Computed values

Task: estimate the r2SCAN + SOC result for holes in ordered Bi2Se2.5S0.5 in C2/m, #12 (remark: The undoped crystal's own electrons and holes change the coefficient by 10 μV/K or more up to 10²⁰ per cm³ at 300 K, up to 10²¹ at 600 K and up to 10²¹ at 900 K, and the second set's often at heavier doping and lower temperature too. Those values, of which some even have their sign reversed, hang on the overlap, and on giving electrons and holes the same relaxation time. r2SCAN can close a real gap. HSE06 gives these bands a gap of 0.07 eV).
Answer: maximum power factor divided by relaxation time at 300 K 10 ×10¹⁰ W/(m K² s), maximum power factor divided by relaxation time at 600 K 22 ×10¹⁰ W/(m K² s) and maximum power factor divided by relaxation time at 900 K 18 ×10¹⁰ W/(m K² s)

Q: What does r²SCAN give for Sc4C2As in Cmcm (remark: metallic, and in good metals electrons carry most of the heat)?
A: The K/G is 1.49, the vl is 7.49 km/s, the shear wave velocity is 4.46 km/s, the Debye sound velocity vD is 4.94 km/s, the Debye temperature θD is 582 K and the minimum lattice thermal conductivity is 1.4 W/(m K).

Q: What does PET-OMAD-S (machine-learned potential) give for ZnPbSn2P3Sb in P1, #1 (remark: without LO-TO splitting)?
A: The top zone-centre optical mode is 324 cm-1.

Q: What does r2SCAN+rVV10 give for Ti2AlC(0001) on an In4Sn3O12(001) substrate (remark: this method failed a lab check: work of separation)?
A: The interface separation energy is 4.91 J/m^2.

Q: What does r2SCAN+U give for Cu7Mn11O24 in P1, #1?
A: The net magnetization is 0.86 μ_B/atom.

Task: estimate the r2SCAN+rVV10 result for CH3Cl3Te in P2_1/c, #14.
Answer: K/G 2.66, vl 2.53 km/s, shear wave velocity 1.27 km/s, Debye sound velocity vD 1.42 km/s, Debye temperature θD 160 K and minimum lattice thermal conductivity 0.40 W/(m K)

Q: What does r2SCAN+rVV10 give for the (101) surface of MgZnTe2 in I-42d (ending in half a plane of Te over Mg)?
A: The γ_surf is 0.56 J/m^2.

Task: estimate the r2SCAN+U result for K2NpI2Cl4 in I4/mmm, #139.
Answer: formation energy relative to the convex hull 83 meV/atom and mass density 3.63 g/cc

Task: estimate the r²SCAN result for Hf-site Ba complexed with Hf-site Sr in baddeleyite-type HfO2.
Answer: pair binding energy (Ba_Hf^{2-} + Sr_Hf^{2-} -> (Ba_Hf-Sr_Hf)^{4-}, energy cost of separating the pair) -0.29 eV

Task: estimate the HSE06 result for W2GaP in P4mm, #99 (on the lattice of W2SiP).
Answer: lowest zone-centre optic mode frequency (negative when imaginary) 143.6 cm-1

Task: estimate the r²SCAN result for LaTa2O5N in P2_1, #4.
Answer: effective hole mass along a direction tilted 9° from the c axis 2.8 mₑ, hole effective mass along b 7.2 mₑ and hole effective mass at 9° from the normal to the bc plane 15 mₑ

Task: estimate the r²SCAN result for hexagonal LiO (-3% biaxial strain in the (10-10) plane).
Answer: computed Eg (direct) 2.930 eV
When unstrained LiO (P63/mmc) is measured, the optical gap is 3.0 eV (powder, 295 K, UV/Vis diffuse reflectance).

Task: estimate the r2SCAN+U result for Ba3MgW2O9 in C2, #5.
Answer: average net Bader charge per Ba atom 1.58 e, average net Bader charge per Mg atom 1.77 e, average net Bader charge per W atom 2.80 e and average net Bader charge per O atom -1.35 e

Q: What does r²SCAN give for Y5ON4 in Immm, #71?
A: The stiffness coefficient c11 is 332 GPa, the stiffness coefficient c12 is 83.0 GPa, the stiffness coefficient c13 is 88.0 GPa, the stiffness coefficient c22 is 345 GPa, the stiffness coefficient c23 is 84.5 GPa and the stiffness coefficient c33 is 322 GPa.

Task: estimate the G0W0 with spin-orbit coupling result for Cs2CaBr4 in I4/mmm, #139.
Answer: computed band gap 7.19 eV

Task: estimate the r²SCAN result for stannite CuMn2InSe4 (-0.75% biaxial strain in the (001) plane).
Answer: maximum spin magnetic moment on a single atom 4.349 Bohr magnetons, E_strain 0.467 meV/atom and half-trace of the in-plane stress tensor (compression negative) -0.408 GPa

Task: estimate the r²SCAN result for SmBi2O4I in P4/mmm, #123.
Answer: bulk modulus 71 GPa

Task: estimate the r²SCAN result for Tb2Ir2Ge in C2/c, #15.
Answer: ΔEf -0.97 eV/atom

Q: What does r2SCAN + SOC give for electrons in BiSe2 in C2/m, #12 (remark: The undoped crystal's own electrons and holes change the coefficient by 10 μV/K or more up to 10¹⁹ per cm³ at 900 K, and the second set's often at heavier doping and lower temperature too. Those values hang on the gap, and on giving electrons and holes the same relaxation time. r2SCAN usually makes a gap too narrow. HSE06 gives these bands a gap of 0.99 eV)?
A: The absolute Seebeck coefficient S(T = 300 K) at doping level N = 1e+18 cm⁻³ is -337 μV K⁻¹, the absolute Seebeck coefficient S(T = 300 K) at doping level N = 1e+19 cm⁻³ is -174 μV K⁻¹, the absolute Seebeck coefficient S(T = 300 K) at doping level N = 1e+20 cm⁻³ is -105 μV K⁻¹ and the absolute Seebeck coefficient S(T = 300 K) at doping level N = 1e+21 cm⁻³ is -33 μV K⁻¹.

Task: estimate the r2SCAN with HSE06 band edges result for a F vacancy in Sr3B6O11F2 in P2_1, #4 (site 2a at 0.34 0.44 0.9) (remark: further charges may be stable).
Answer: number of unpaired spins in charge state +1 0.00, number of unpaired spins in charge state 0 1 and number of unpaired spins in charge state -1 0.00

Q: What does r2SCAN+SOC give for Ba3Mg6Pt3Ag2Au in Fmm2, #42 (remark: doubtful: the average over energy may be far from the value at the Fermi level itself, and can even change the other way)?
A: The density of electronic states g(E) within roughly 0.4 eV on either side of the Fermi level is 0.421 states/eV per atom.

Q: What does r2SCAN+rVV10 give for Ca2PbI6 in R-3m?
A: The electron effective mass in the ab plane is 0.29 mₑ.

Q: What does PBEsol give for Y6Pd2LiAg3 in I4mm, #107?
A: The volume is 22.3 Å3/atom.

Q: What does r²SCAN give for LiCl·H2O in Cmcm?
A: The stiffness coefficient c11 is 53.6 GPa, the stiffness coefficient c12 is 17.3 GPa, the stiffness coefficient c13 is 19.8 GPa, the stiffness coefficient c22 is 43.4 GPa, the stiffness coefficient c23 is 22.3 GPa and the stiffness coefficient c33 is 55.0 GPa.